At the r2SCAN+SOC level, p-type transport in tetragonal Ca4 O5 Zn1 (#79) shows a Seebeck coefficient α for a doping density of 1e+18/cm³ at room temperature of 789 uV/K, a Seebeck coefficient α for a doping density of 1e+19/cm³ at room temperature of 590 uV/K, a Seebeck coefficient α for a doping density of 1e+20/cm³ at room temperature of 392 uV/K and a Seebeck coefficient α for a doping density of 1e+21/cm³ at room temperature of 192 uV/K.
According to r2SCAN meta-GGA, Mo70Ni30 glass (remark: a learned potential made the glass) has a mass per unit volume of 9.833 g/cm³, a mean coordination number (MCN) of 12.607, a bond length (mean) of 2.753 Å and a per-atom formation energy of 0.214 eV per atom.
According to AM05, eitelite Na2Mg(CO3)2 has an atomic volume of 10.7 A^3/atom. In experiments on it, the volume is 10.52 Å³/atom (diffraction).
According to r2SCAN+SOC, p-type transport in rhombohedral F6 Pd1 Zn1 (#148) has a Seebeck coefficient α for a doping density of 1e+18/cm³ at 900 K of 856 uV/K, a Seebeck coefficient α for a doping density of 1e+19/cm³ at 900 K of 657 uV/K, a Seebeck coefficient α for a doping density of 1e+20/cm³ at 900 K of 459 uV/K and a Seebeck coefficient α for a doping density of 1e+21/cm³ at 900 K of 260 uV/K.
At the r2SCAN meta-GGA level, rhombohedral Cr3 Mg2 Ni1 S8 (#166) shows a product of resistivity and electron mean free path along the least favourable axis of 158 ×10⁻¹⁶ Ω m² and a spin polarisation of the current of -100 %.
At the DFT-LDA level, rhombohedral As3 B2 Ga2 Sb1 (#160) shows an elastic stiffness coefficient c44 of 54.68 GPa, a ν_H of 0.219, an empirical Vickers hardness estimate of 9.558 GPa, a polycrystalline longitudinal elastic wave velocity v_l of 5.586 km s⁻¹, a polycrystalline shear wave velocity of 3.352 km s⁻¹ and a θ_D from the mean sound velocity of 415.9 K.
According to r2SCAN+U+rVV10, TlMn2Cl5 (Cmcm) has a ΔE_hull of 36 meV/atom, a crystal density of 4.22 g/cm³ and a ΔE_f with SOC of -1.478 eV per atom.
According to r2SCAN+rVV10, tetragonal Bi1 F1 Mg1 Sr1 (#129) (T/K = 300) has a κ_lat of 2.8 W/(m K), a κ_lat without phonon-isotope scattering of 2.9 W/(m K), a κ_ph with boundary scattering for 100 nm grains of 2.1 W/(m K), a lattice thermal diffusivity α_L of 1.7 mm²/s, a constant-volume heat capacity of 1.63 MJ/(m³ K) and a heat-capacity-weighted anharmonic linewidth-to-frequency ratio in percent of 2.4.
At the r2SCAN+rVV10 level, trigonal Cl6 K1 Mg1 Rh1 (#149) shows a potassium 3p occupation number per atom of 6.0, an occupied K 3p band centre relative to the VBM of -12.12 eV, a rhodium 4d occupation number per atom of 7.6, an occupied Rh 4d band centre relative to the VBM of -1.95 eV, a chlorine 3p occupation number per atom of 5.5 and an occupied Cl 3p band centre relative to the VBM of -2.52 eV.
At the r2SCAN+rVV10 level, monoclinic Li1 N1 Sn1 (#12) shows an ε_2 at 0.5 eV excluding the intraband (Drude) term of 0.43, an ε_2 at 0.75 eV excluding the intraband (Drude) term of 3.3, an ε_2 at 1 eV excluding the intraband (Drude) term of 5.2, an ε_2 at 1.25 eV excluding the intraband (Drude) term of 6.5, an ε_2 at 1.5 eV excluding the intraband (Drude) term of 7.7 and an ε_2 at 2 eV excluding the intraband (Drude) term of 7.5.
At the DFT-LDA level, tetragonal Al2 Co3 Ga2 Mn1 (#99) (superlattice, 2/2 stacking) shows an E_f of -0.42 eV per atom.
At the r2SCAN+rVV10 level, InSiAsO6 (P312) shows an atomic volume of 9.9 A^3/atom.
According to r2SCAN with HSE06 band edges, ErGa2 on Cd2SeTe(001) (remark: this method failed its lab check; 4f levels left out) has an n-type SBH of -0.09 eV and a p-type SBH of 1.18 eV.
At the HSE06 hybrid DFT level, the fluorine–fluorine complex (F_O–F_O) in sinoite (disilicon dinitride oxide) shows an E_bind for (F_O-F_O)^2+ from F_O^+ + F_O^+ (isolated defects minus complex) of -0.47 eV, an E_bind for (F_O-F_O)^0 from F_O^- + F_O^+ (isolated defects minus complex) of 0.71 eV and an E_bind for (F_O-F_O)^2- from F_O^- + F_O^- (isolated defects minus complex) of -0.48 eV.
At the r2SCAN meta-GGA level, orthorhombic Mg1 Pd2 Zn10 (#69) shows a product of resistivity and electron mean free path along the least favourable axis of 13.8 ×10⁻¹⁶ Ω m².
According to r2SCAN+U, monoclinic K1 Mn1 O8 W2 (#12) has a ΔE_hull of 59 meV/atom and a crystal density of 4.92 g/cm³.
According to DFT (PBEsol), B19 TiPd (Pmma) (+3.38% shear strain between [001] and [100]) (remark: without LO-TO splitting) has a top zone-centre optical mode of 250 cm⁻¹.
At the r2SCAN meta-GGA level, NiPd2B (Pmma) shows an elastic stiffness C44 of 77.0 GPa, an elastic stiffness C55 of 25.5 GPa and an elastic stiffness C66 of 89.3 GPa.
According to r2SCAN+rVV10, monoclinic Al2 Mg1 Se2 Te2 (#5) has an aluminum 3p occupation number per atom of 1.8, a tellurium 5s occupation number per atom of 1.7, an occupied Te 5s band centre relative to the VBM of -10.48 eV, a tellurium 5p occupation number per atom of 4.6, an occupied Te 5p band centre relative to the VBM of -1.78 eV and a selenium 4p occupation number per atom of 4.8.
According to r2SCAN+rVV10, Bi2SbAsSe2Te4 (Pm) (remark: doubtful) has a harmonic mean of the directional hole effective masses of 0.239 mₑ.
According to HSE06 hybrid DFT, GdIBr (Pm) has a computed bandgap energy of 1.12 eV.
At the r2SCAN meta-GGA level, D022 vanadium trialuminide shows an average phonon wavenumber of 285 cm⁻¹, a Debye temperature Θ_D based on the mean phonon frequency ⟨ω⟩ of 547 K, a widest phononic band gap of 0 cm⁻¹, a zero-point energy correction of 53.0 meV/atom and a gravimetric heat capacity at constant volume (298 K) of 0.643 J/g·K.
At the r2SCAN meta-GGA level, ZnSc3Ga3O10 (P2/m) shows a computed bandgap energy of 3.30 eV.
At the PBEsol+SOC level, CdI2-type titanium ditelluride shows a room-temperature resistivity of 48.0 μΩ·cm. Experimentally, it has a resistivity of 439 μΩ cm (single crystal, 295 K).